{"formula": "tetragonal BaLa₂MgRu", "sg": "P4/mmm", "xc": "r2SCAN meta-GGA", "atomic volume [Å3/atom]": 33.8}
{"formula": "trigonal K₂Ga₂O(BO₃)₂", "sg": "P321", "xc": "r2SCAN meta-GGA", "atomic volume [Å3/atom]": 14.2, "expt.": "volume = 14.15 Å³/atom (diffraction)"}
{"formula": "VP4", "sg": "C2/c", "xc": "DFT (PBEsol)", "atomic volume [Å3/atom]": 15.3}
{"formula": "Y2FeCoGe4", "sg": "C2", "case": "+1.5% biaxial strain in the (001) plane", "xc": "r2SCAN meta-GGA", "atomic volume [Å3/atom]": 17.9}